DFT results

Within r²SCAN, Sc2MnIr in Fm-3m is found to have a ρ of 7.86 g cm⁻³, an energy of cohesion of 5.22 eV/atom and a DOS at the Fermi level of 0.527 per eV per atom.
Mg3Ni2O6 in C2 was studied in r²SCAN, where its ρ equals 4.52 g cm⁻³, its energy relative to the most stable decomposition products equals 79 meV/atom and its energy of cohesion equals 4.92 eV/atom.
copper tetraiodomercurate in P-42m was studied in r²SCAN, where its ρ equals 5.897 g cm⁻³, its average nearest-neighbour interatomic distance equals 2.648 Å, its length of lattice vector a equals 6.095 Å, its c equals 6.332 Å and its mean Cu-site bond distance (CN = 4) equals 2.615 Å. In the lab, it shows a = 6.08, c = 6.135 Å (diffraction). In the lab, Cu2HgI4 (α, tetragonal) shows a density of 6.116 g/cm³.
Within LDA, CsAgPtCl6 in F-43m is found to have a ρ of 4.64 g cm⁻³.
Within PBEsol, hcp yttrium is found to have a ρ of 4.737 g cm⁻³, an average nearest-neighbour interatomic distance of 3.471 Å, a length of lattice vector a of 3.597 Å, a c of 5.561 Å and a mean Y-site bond distance (CN = 12) of 3.534 Å. Experimentally, Y (P63/mmc) has a density of 4.47 g/cm³ (hcp, 293 K) and a = 3.65, c = 5.741 Å (hcp, 298 K).
Within r²SCAN, ScAu4 in I4/m is found to have a ρ of 15.62 g cm⁻³, an energy relative to the most stable decomposition products of -37 meV/atom, an energy of cohesion of 4.13 eV/atom and a DOS at the Fermi level of 0.29 per eV per atom.
Within r²SCAN, CaIn2P2 in P63/mmc is found to have a ρ of 4.44 g cm⁻³, an energy relative to the most stable decomposition products of -69 meV/atom and an energy of cohesion of 3.51 eV/atom.
Within r2SCAN+rVV10, Cu2MoSe4 in I-42m is found to have a ρ of 5.51 g cm⁻³ and an energy of cohesion of 3.98 eV/atom.